Computed values

a calculation of effective masses (r²SCAN on HSE06's structure, without spin-orbit coupling) run on Ge3SiO8 [Cmmm] finished: hole effective mass in the lightest direction = 1.21 mₑ, hole effective mass in the heaviest direction = 1.93 mₑ, splitting between the top two valence bands at the VBM = 0.82 eV, minimum CB to CB+1 separation ΔE_min around the CBM = 2.93 eV, minimum splitting between the top two valence bands near the VBM = 0.75 eV
PBEsol run on BeCdSSe [P3m1], -3.6% biaxial strain in the (0001) plane finished: perpendicular strain ε⊥ along the (0001) normal = 1.906 %
PET-OMAD-S (machine-learned potential) run on ordered Cd₀.₅Zn₀.₅S [P3m1, no. 156] finished: K0 = 66 GPa
PBEsol run on hcp Sc [P6₃/mmc, no. 194] finished: product of resistivity and electron mean free path in the ab plane = 13.60 10⁻¹⁶ Ω m², ρ0 × λ (∥ c) = 5.106 10⁻¹⁶ Ω m², νH = 0.249, isotropic aggregate VP = 5.719 km/s, transverse sound velocity vt of the polycrystalline aggregate = 3.307 km/s, Debye characteristic temperature from elastic data = 380.7 K; vs expt.: Poisson's ratio 0.279 (polycrystal, 295 K), longitudinal speed of sound 5.57 km/s, transverse speed of sound 3.07 km/s, Debye temperature 360 K (hcp)